SrZnSbF (P4/nmm) was studied in HSE06 + spin-orbit coupling, where its intrinsic a-axis conductivity normalised by the relaxation time τ at room temperature equals 0.0040 ×10¹⁸ per Ω m s, its intrinsic a-axis conductivity normalised by the relaxation time τ at 600 K equals 0.31 ×10¹⁸ per Ω m s, its intrinsic a-axis conductivity normalised by the relaxation time τ at 900 K equals 1.7 ×10¹⁸ per Ω m s, its σ$_{c}$/τ (undoped, 300 K) equals 6.8e-05 ×10¹⁸ per Ω m s, its σ$_{c}$/τ (undoped, 600 K) equals 0.0032 ×10¹⁸ per Ω m s and its σ$_{c}$/τ (undoped, 900 K) equals 0.012 ×10¹⁸ per Ω m s.
Within r²SCAN+U shifted to the HSE06 gap, NaNi$_{2}$CoF$_{8}$ (No. 65) is found to have a theoretical onset–gap separation (E$_{onset}$ − E$_{gap}$) of 0.25 eV, a photon energy hν at the 10 per micron onset of direct absorption of 4.21 eV, a linear absorption coefficient (direct transitions, 589 nm) of 0.00 per μm and a theoretical maximum power conversion efficiency of a 0.5 μm thick solar cell from direct absorption of 5.4 %.
TlMnRhSe$_{3}$ (No. 63) was studied in HSE06 hybrid DFT, where its theoretical band gap equals 0.51 eV.
Rb$_{2}$BeO$_{2}$ (No. 139) was studied in MACE-MPA-0 (machine-learned potential), where its arithmetic mean of the Voigt and Reuss shear moduli equals 8.17 GPa, its isotropic Young's modulus in the Voigt–Reuss–Hill (VRH) scheme equals 21.94 GPa, its single-crystal elastic constant C11 equals 36.42 GPa, its single-crystal elastic constant C12 equals 13.35 GPa, its single-crystal elastic constant C13 equals 15.52 GPa and its single-crystal elastic constant C33 equals 49.86 GPa.
MnWO4 (Cmcm) was studied in RS-DDH (remark: not the ground state), where its theoretical width of the largest electronic gap close to E$_{F}$ equals 4.762 eV, its theoretical energy gap between occupied and unoccupied states equals 4.762 eV and its maximum local spin moment equals 4.406 μ_B. Experiment gives MnWO4 (wolframite, monoclinic P2/c) an ordered moment of 4.5 μB (for Mn, 9 K, neutron diffraction).
The (101) surface of Ca6MgAl (I4/mmm) (ending in half a plane of Mg over Ca) was studied in r2SCAN meta-GGA, where its work function equals 2.81 eV.
Within r2SCAN meta-GGA, TiNb$_{4}$Mo$_{3}$(210) surface (No. 123) is found to have a surface energy of 2.69 J/m².
Within HSE06 + spin-orbit coupling, Sb$_{3}$AsS$_{6}$ (No. 26) is found to have a S$_{a}$ (undoped, 900 K) of -577 uV/K and an undoped thermopower at 900 K with ∇T along b of -172 uV/K.